Computed values

With EAM (force field), we obtain for the Zr-Pt-Ag-Au compound Zr8Pt2AgAu [I4/mmm] (-2.4% biaxial strain in the (100) plane, other dimensions held) a lowest optical phonon at the zone centre (negative if imaginary) of 54.29 cm⁻¹. Calculations on B3Li5Na4O9 [C2/c] with r2SCAN yield a rms displacement along one axis at 298 K (Na) of 0.125 Å, a rms displacement along one axis at 298 K (Li) of 0.111 Å, a rms displacement along one axis at 298 K (B) of 0.085 Å and a rms displacement along one axis at 298 K (O) of 0.105 Å. With r²SCAN+rVV10, we obtain for CaC12 [P6/mmm] a permittivity at 633 nm (ε1) of -3.8 and a permittivity at 633 nm (ε2) of 0.66. With PBEsol, we obtain for B20 manganese silicide (at 10 GPa) a magnetic moment of 0.41 μB per atom. Experimentally, MnSi (cubic B20, P213) at ambient pressure has a saturation moment per atom of 0.2 μB (single crystal, SQUID magnetometry). Calculations on Pd14GaGe (palladium gallium germanide) [Amm2] with r2SCAN yield a states at the Fermi level per eV per atom of its element (Pd 4d) of 1.06, a states at the Fermi level per eV per atom of its element (Ga 4s) of 0.15, a states at the Fermi level per eV per atom of its element (Ga 4p) of 0.16, a states at the Fermi level per eV per atom of its element (Ge 4s) of 0.12 and a states at the Fermi level per eV per atom of its element (Ge 4p) of 0.22. With r²SCAN+rVV10, we obtain for CsBaTaS4 (cesium barium tantalum sulfide) [P21/m] a shear modulus of 6.0 GPa, a Young's modulus of 15.7 GPa, a Poisson ratio of 0.30, a density of 4.26 g/cm³, a hydrostatic bulk modulus of 8.8 GPa and a universal anisotropy index of 9.1. With r2SCAN, we obtain for the (100) surface plane of MnAuSb (manganese gold antimonide) [F-43m] (terminated by a half-occupied layer of Au, with MnSb beneath) a surface energy of 0.66 J/m². With HSE06, we obtain for Zn on N's site in Zn2TaN3 [Cmc21] (site 4a at 0 0.35 0.86) (remark: further charges may be stable) a transition level above valence band (+3/+2) of 1.53 eV, a transition level below conduction band (+3/+2) of 1.96 eV, a transition level above valence band (+2/+1) of 1.86 eV, a transition level below conduction band (+2/+1) of 1.64 eV, a transition level above valence band (+1/0) of 2.50 eV and a transition level below conduction band (+1/0) of 0.99 eV. Calculations on the Ge0.90625Si0.09375/Al0.875Ga0.125As0.8125P0.1875 interface (substrate: Ge(110)) with HSE06+SOC (remark: this method failed a lab check: barrier for electrons) yield an electron barrier from the first layer into the second of 0.030 eV. Calculations on 2H-silver aluminium oxide with B3PW91 yield a computed band gap of 3.20 eV. When AgAlO2 (Pna21) is measured, the band gap is 2.83 eV. Calculations on pilsenite (Bi4Te3) [R-3m] with r²SCAN+SOC (remark: The undoped crystal's own electrons and holes change the coefficient by 10 μV/K or more up to 10¹⁹ per cm³ at 300 K, up to 10²⁰ at 600 K and up to 10²⁰ at 900 K, and the second set's often at heavier doping and lower temperature too. Those values, of which some even have their sign reversed, hang on the overlap, and on giving electrons and holes the same relaxation time. r2SCAN can close a real gap) yield a undoped conductivity over relaxation time (300 K) of 6.8 ×10¹⁸ per Ω m s, a undoped conductivity over relaxation time (600 K) of 13 ×10¹⁸ per Ω m s and a undoped conductivity over relaxation time (900 K) of 23 ×10¹⁸ per Ω m s. With r2SCAN, we obtain for a neutral vacancy on the F sublattice in Fr2RbGaF6 (francium rubidium gallium fluoride) [Fm-3m] (30-atom cell) a mean outward shift of the defect site's first shell of neighbours of -0.062 Å and a largest shift of a host atom of 0.070 Å.